DFT results

When CaSi2Sb [No. 129] is calculated with r2SCAN meta-GGA, the enthalpy of formation is -0.26 eV atom⁻¹. We ran HSE06 hybrid DFT on YTa3S6 [No. 182] and found that its enthalpy of formation is -1.58 eV atom⁻¹. When Y2Co2Si [C2/c] is calculated with r2SCAN meta-GGA, the enthalpy of formation is -0.39 eV atom⁻¹. When Sc5Si2Bi2 [No. 64] is calculated with r2SCAN meta-GGA, the enthalpy of formation is -0.85 eV atom⁻¹. When LiHfIrGe [F-43m] is calculated with DFT (PBEsol), the enthalpy of formation is -0.77 eV atom⁻¹. We ran r2SCAN+rVV10 on La3AsS6 [Cmc21] and found that its enthalpy of formation is -1.90 eV atom⁻¹. When D03 triiron aluminide is calculated with r2SCAN meta-GGA, the enthalpy of formation is -0.14 eV atom⁻¹. Experimentally, it has a formation enthalpy of -78 kJ/mol (assessed experimental data). We ran PET-OMat-S (machine-learned potential) on Ag2CdSnSe2Te2 [No. 40] and found that its enthalpy of formation is -0.23 eV atom⁻¹. When Hf3Pd2Sn3 [No. 189] is calculated with DFT (PBEsol), the enthalpy of formation is -0.57 eV atom⁻¹. We ran BEEF-vdW on CoAu4Mg3 [I4/mmm] and found that its enthalpy of formation is -0.34 eV atom⁻¹. We ran r2SCAN+rVV10 on KNpTe2 [No. 166] and found that its enthalpy of formation is -1.44 eV atom⁻¹. When Ba5Gd8Co4O21 [No. 87] is calculated with r2SCAN+U, the enthalpy of formation is -3.07 eV atom⁻¹. When CdGa2O2 [No. 14] is calculated with r2SCAN meta-GGA, the enthalpy of formation is -1.32 eV atom⁻¹. When RhTaO4 [I41md] is calculated with r2SCAN meta-GGA, the enthalpy of formation is -2.18 eV atom⁻¹. We ran r2SCAN meta-GGA on Zr3NbPd2 [P4/mmm] and found that its enthalpy of formation is -0.39 eV atom⁻¹. When YPdZn2 [No. 63] is calculated with r2SCAN meta-GGA, the enthalpy of formation is -0.62 eV atom⁻¹. When SbB3O6 [No. 5] is calculated with r2SCANh, the enthalpy of formation is -2.30 eV atom⁻¹. When LaBi2 [No. 65] is calculated with DFT (PBEsol), the enthalpy of formation is -0.77 eV atom⁻¹. When CaY4Se5 [No. 166] is calculated with r2SCAN meta-GGA, the enthalpy of formation is -2.07 eV atom⁻¹. We ran vdW-DF3-opt1 on Mg2CdZnSe2S2 [No. 8] and found that its enthalpy of formation is -1.05 eV atom⁻¹. When In6P2AsSb3 [No. 156] is calculated with DFT (PBEsol), the enthalpy of formation is -0.09 eV atom⁻¹. We ran r2SCAN meta-GGA on Eu4N2HBr [No. 166] and found that its enthalpy of formation is -1.27 eV atom⁻¹. We ran r2SCAN meta-GGA on K3NaAu2Bi2 [No. 6] and found that its enthalpy of formation is -0.49 eV atom⁻¹. We ran r2SCAN meta-GGA on IrPtCo3Al5 [No. 99] and found that its enthalpy of formation is -0.74 eV atom⁻¹.